First-principles data

rhombohedral Cr₃S₄ (space group R-3) / PBEsol+DMFT / Sommerfeld constant 15.393 mJ/(mol K²)
cubic NaO₄Pt₃ (space group Pm-3n) / DFT-r2SCAN / formation energy relative to the convex hull 0.0 meV/atom / cohesive energy 4.60 eV atom⁻¹ / electronic density of states at the Fermi level N(EF) 0.13 per eV per atom / unrenormalised electronic heat capacity coefficient 2.48 mJ/(mol K²) / density 12.05 g/cm^3 / formation energy E_f calculated with spin–orbit coupling (SOC) -0.915 eV atom⁻¹
cubic NNi₃Zn (space group Pm-3m) / DFT-r2SCAN / formation energy relative to the convex hull 0.0 meV/atom / cohesive energy 4.22 eV atom⁻¹ / electronic density of states at the Fermi level N(EF) 0.48 per eV per atom / unrenormalised electronic heat capacity coefficient 5.70 mJ/(mol K²) / density 8.21 g/cm^3
orthorhombic Al₃Zn₃Zr₂ (space group Pmmm) / DFT-r2SCAN / formation energy relative to the convex hull 0.0 meV/atom / cohesive energy 3.81 eV atom⁻¹ / electronic density of states at the Fermi level N(EF) 0.28 per eV per atom / unrenormalised electronic heat capacity coefficient 5.20 mJ/(mol K²) / density 5.74 g/cm^3
SrCuZn6 (space group P4/mmm) / DFT-r2SCAN / formation energy relative to the convex hull 110 meV/atom / cohesive energy 1.94 eV atom⁻¹ / electronic density of states at the Fermi level N(EF) 0.41 per eV per atom / unrenormalised electronic heat capacity coefficient 7.68 mJ/(mol K²) / density 6.22 g/cm^3
tetragonal PdPtSn₄ (space group P4/mmm) / PBEsol+DMFT / Sommerfeld constant 4.986 mJ/(mol K²)
WP2 (space group Cmc21) / DFT-r2SCAN / formation energy relative to the convex hull 15 meV/atom / cohesive energy 5.32 eV atom⁻¹ / electronic density of states at the Fermi level N(EF) 0.18 per eV per atom / unrenormalised electronic heat capacity coefficient 1.23 mJ/(mol K²) / density 9.20 g/cm^3 / formation energy E_f calculated with spin–orbit coupling (SOC) -0.382 eV atom⁻¹ [measured: Sommerfeld coefficient 1.5 mJ/(mol K²) (at low temperatures, by heat capacity, on single crystals), density 9.17 g/cm³ (MoP2 type)]
orthorhombic C₄NiSc₃ (space group Immm) / r2SCAN, harmonic, at constant volume / CV(298 K) from r2SCAN harmonic phonons 144.8 J/(mol K)